Rb3LuF6 in P21/c by r²SCAN -> εp of occupied Rb states -7.87 eV, offset of the lower fluorine p-band edge above the upper rubidium p-band edge 5.02 eV
monoclinic BiSbSeTe2 in #12, sheet, 2-layer by r2SCAN+D3(BJ) -> cleaving energy 0.32 J m⁻²
tetragonal PtCo6Fe in #123, Va_Pt× defect, calculated in a cell of 32 atoms by GGA-PBEsol -> electronic density of states near the Fermi level (within about 0.4 eV) 1.215 states/eV per atom, degree of spin polarisation around EF -56.32 %, net spin magnetic moment per cell 50.8 Bohr magnetons, highest spin moment of any atom 2.576 Bohr magnetons
anti-CdCl2-type Cs2O in R-3m, +2.4% biaxial strain in the (0001) plane, other dimensions held by r2SCAN+D3(BJ) -> εs 11.3
HgPdO2 in C2/m by r²SCAN -> average volume per atom 14.6 Å3/atom
purple plague (Al2Au) in #225, ε_[001] = -0.8%, uniaxial by GGA-PBEsol -> average volume per atom 18.3 Å3/atom; vs measured: unstrained Al2Au (Fm-3m): volume 18.00 Å³/atom (diffraction)
hexagonal LuCsSe2 in #187 by r2SCAN+rVV10 -> crystallographic density Dx 6.35 g/cm3, signed distance to the hull of all other phases (positive above) 33 meV per atom, crystal binding energy relative to isolated atoms 4.63 eV per atom
tetragonal Al2InSb2As in #119 by PBE+D3(BJ) (remark: doubtful: it includes the strain energy of another functional's geometry) -> E_f -0.13 eV per atom
Li2SrCrN3 in Pbca by r²SCAN -> E_f -0.93 eV per atom
AgSn2SbTe4 in R-3m by r²SCAN -> average volume per atom 30.5 Å3/atom
Al4PAs3 in P-43m, +2% uniaxial strain along [001] by GGA-PBEsol (remark: doubtful) -> εs 11.4
LiMgZn3P3 in Cm by r2SCAN+rVV10, under hydrostatic pressure -> bulk modulus under hydrostatic pressure 72 GPa
tetragonal Cr2B in #140 by DFT-LDA -> electronic density of states near the Fermi level (within about 0.2 eV) 0.848 states/eV per atom
tetragonal Mn4ZrAs2 in #136, double counting: fixed, kelvin: 600 by PBEsol+DMFT at 600 K with a fixed double counting, paramagnetic -> Eg (DMFT, paramagnetic) 0.0 eV, m*/m_DFT from DMFT 2.1, DMFT Sommerfeld coefficient Cel/T per formula unit 42.5 mJ/(mol K²), maximum persistent local moment μ_loc (one Cartesian component, paramagnetic DMFT) 0.9 Bohr magnetons, largest single-axis instantaneous local moment from dynamical mean-field theory 2.20 Bohr magnetons
monoclinic Pt2TiS2Se4 in #8, sheet, layer count 1 by r2SCAN+D3(BJ) -> nearest-neighbor distance averaged over all atoms 2.437 Å, distance between the outermost atomic planes 3.155 Å, a-axis lattice constant 3.590 Å, length of lattice vector b 18.16 Å
NbTa2Si6, (001) film, ~13 Å thick ({0001} of the parent hexagonal lattice), outermost Ta replaced by W by WC -> work function 4.57 eV